r2SCAN gives BaIrSnF in P4/nmm, tetragonal a K<sub>0</sub> of 62 GPa. Experimentally, LaP (Fm-3m) at ambient pressure has a bulk modulus of 67 GPa. PBEsol predicts that NaCl-type LaP (at 8 GPa) has a K<sub>0</sub> of 108 GPa. PBEsol predicts that GaBAsSb in R3m (+1.6% biaxial strain in the (0001) plane) has a K<sub>0</sub> of 74 GPa. r2SCAN gives CsZnMnF<sub>6</sub> in Imma, orthorhombic a K<sub>0</sub> of 56 GPa. When TaSi2 (P6222) is measured, the bulk modulus is 192.5 GPa (295 K, resonant ultrasound spectroscopy). PBEsol gives hexagonal TaSi<sub>2</sub> a K<sub>0</sub> of 198 GPa. PET-OMAD-S (machine-learned potential) gives CdZn<sub>3</sub>Se<sub>4</sub> in Cm, monoclinic a K<sub>0</sub> of 58 GPa. MACE-MPA-0 (machine-learned potential) predicts that YbZrSi2 in Amm2 has a K<sub>0</sub> of 91 GPa. r2SCAN predicts that ZrReOs in Cmcm, orthorhombic has a K<sub>0</sub> of 271 GPa. As measured, LiIn (Pm-3m) has a bulk modulus of 46 GPa (β-brass type, high-pressure phase, zero-pressure value from fit). LDA gives LiIn in Pm-3m, cubic a K<sub>0</sub> of 41 GPa. PBE gives MoBe<sub>2</sub>C<sub>2</sub> in P6<sub>3</sub>/mmc, hexagonal a K<sub>0</sub> of 268 GPa. In the lab, CaO (Fm-3m) shows a bulk modulus of 117 GPa (rock salt, 298 K, adiabatic, pulse ultrasonics). PBEsol gives CaO a K<sub>0</sub> of 116 GPa. r2SCAN+rVV10 gives LaCuMgS3 in Cmcm a K<sub>0</sub> of 82 GPa.